{"formula": "SrCu2F6", "sg": "Pmn21", "xc": "r2SCAN", "formation energy [eV atom⁻¹]": -2.58}
{"formula": "Cu2LaAsP", "sg": "I4mm", "case": "on the lattice of LaRu2AsP", "xc": "PBEsol", "average DOS within approximately ±0.2 eV of the Fermi level [states/eV per atom]": 0.368, "Drude plasma energy ħω_p averaged over directions [eV]": 4.506, "intraband plasma frequency ω_p (E ∥ ab) [eV]": 3.581, "c-axis Drude plasma frequency [eV]": 5.939, "ρ_0λ averaged over transport directions [10⁻¹⁶ Ω m²]": 15.93, "ρλ perpendicular to the c-axis [10⁻¹⁶ Ω m²]": 22.68}
{"formula": "UPO4Cl", "sg": "Cmcm", "xc": "r2SCAN+U", "effective density of states at the valence band edge at room temperature [cm⁻³]": 4.7e+20, "separation of the two highest valence bands in the VBM spin channel [eV]": 0.02, "ΔE to VB top of opposite spin [eV]": 1.00}
{"formula": "amorphous P2O5 on SiGe", "xc": "dielectric-dependent PBE0", "remark": "a learned potential made the glass; this method failed its lab check", "computed electronic band gap of the insulating layer [eV]": 8.908}
{"formula": "orthorhombic Gd3NbO7(010) on monoclinic BiVO4(010)", "xc": "r2SCAN+rVV10", "ideal work of separation (W_sep) [J m⁻²]": 1.31, "minimum interfacial distance [Å]": 2.06, "potential step due to the interface dipole [eV]": -0.149}
{"formula": "Y6SbP2Se3", "sg": "C2/m", "xc": "r2SCAN", "shortest Y–P bond length [Å]": 2.78, "shortest Y–Se bond length [Å]": 2.86, "shortest Y–Sb bond length [Å]": 2.97}
{"formula": "UBaKS4", "sg": "I4mm", "xc": "r2SCAN+rVV10 shifted to the HSE06 gap", "computed absorption onset relative to the band gap [eV]": 0.29, "direct absorption onset at α = 10 μm⁻¹ [eV]": 2.85, "optical absorption coefficient for vertical transitions at a wavelength of 589 nm [per μm]": 0.00, "limiting efficiency of a 0.5-micrometre-thick solar cell based on the direct absorption spectrum [%]": 12.6}
{"formula": "V2OF5", "sg": "C2", "case": "-1.2% biaxial strain in the (001) plane", "xc": "r2SCAN", "net magnetization [μ_B/atom]": 0.38}
{"formula": "Al4Cu3Ru", "sg": "P4/mmm", "xc": "PBEsol", "lowest optical phonon frequency at Γ (imaginary shown as negative) [cm⁻¹]": 98.64}
{"formula": "AuAgSe4", "sg": "P2/c", "xc": "r2SCAN", "average Ag Bader charge [e]": 0.35, "average Au Bader charge [e]": 0.15, "average Se Bader charge [e]": -0.13}
{"formula": "BiAl2Sb", "sg": "I-42d", "xc": "r2SCAN+rVV10 and r2SCAN", "elastic modulus c11 [GPa]": 78.4, "elastic modulus c12 [GPa]": 38.6, "elastic modulus c13 [GPa]": 38.7, "elastic modulus c33 [GPa]": 78.4, "elastic modulus c44 [GPa]": 37.5, "elastic modulus c66 [GPa]": 37.4}
{"formula": "Zn4Ag2Pd", "sg": "P2/m", "xc": "r2SCAN", "average QTAIM atomic volume of Pd [Å^3]": 17.1, "average QTAIM atomic volume of Ag [Å^3]": 18.0, "average QTAIM atomic volume of Zn [Å^3]": 13.6}
{"formula": "Ti2Ni-type PdMg2", "xc": "r2SCAN", "ρ(300 K) [micro-ohm cm]": 17.0}
{"formula": "FeBiO3", "sg": "R-3", "xc": "r2SCAN + spin-orbit coupling", "orbital moment μ_L of O for spins parallel to [1 0.49 0.01] [μB]": 0.000}
{"formula": "thiospinel Ni2CuS4", "xc": "r2SCAN", "atomic volume [Å3/atom]": 15.5}
{"formula": "AgNi(SO4)2", "sg": "R-3", "case": "(10-14) surface, ending in O over O and O", "xc": "r2SCAN", "site-projected magnetic moment of the outermost Ni atoms [μB]": 1.16}
{"formula": "SnTiO3", "sg": "P21/m", "case": "native Sn interstitial, in the growth that favours it most", "xc": "r2SCAN+rVV10 with HSE06 band edges", "remark": "further charges may be stable", "formation energy with the Fermi level at midgap [eV]": 3.36}
{"formula": "SrBaNCl", "sg": "R-3m", "xc": "r2SCAN+rVV10", "E above hull [meV/atom]": 9, "atomisation energy per atom [eV atom⁻¹]": 4.27, "volumetric mass density [g/cc]": 4.58}
{"formula": "AlPrH6", "sg": "R-3m", "case": "free carriers (electrons)", "xc": "HSE06", "Seebeck coefficient S at room temperature and doping concentration 1e+18 cm⁻³ [μV K⁻¹]": -375, "Seebeck coefficient S at room temperature and doping concentration 1e+19 cm⁻³ [μV K⁻¹]": -195, "Seebeck coefficient S at room temperature and doping concentration 1e+20 cm⁻³ [μV K⁻¹]": -114, "Seebeck coefficient S at room temperature and doping concentration 1e+21 cm⁻³ [μV K⁻¹]": -42}
{"formula": "luzonite AlGa3As4", "case": "H in an interstitial position", "xc": "r2SCAN with HSE06 band edges", "(+1/-1) CTL above the VBM [eV]": 0.89, "(+1/-1) CTL below the CBM [eV]": 0.77}
{"formula": "SnMgY", "sg": "I4/mmm", "xc": "r2SCAN", "real permittivity ε′ at 633 nm": 7.3, "ε_2 at 633 nm": 15}
{"formula": "Al5Ni4Pt", "sg": "P4/m", "xc": "EAM (force field)", "remark": "doubtful: it relaxed to a cell whose proportions differ from the given one's by over 8%", "C11 [GPa]": 97.73, "C12 [GPa]": 58.24, "C13 [GPa]": 100.2, "C33 [GPa]": 165.3, "C44 [GPa]": 52.02}
{"formula": "AgRuLa2C", "sg": "P4/mmm", "xc": "r2SCAN", "reflectivity at 450 nm [%]": 43, "reflectivity at 550 nm [%]": 55, "reflectivity at 633 nm [%]": 60, "reflectivity at 650 nm [%]": 58}
{"formula": "Al2SiO5", "sg": "C2/c", "xc": "HSE06", "computed energy gap [eV]": 7.93, "experiment": "Al2SiO5 (Pnma): band gap 9.1 eV (single crystal, XPS valence edge plus core-level electron energy loss onset)"}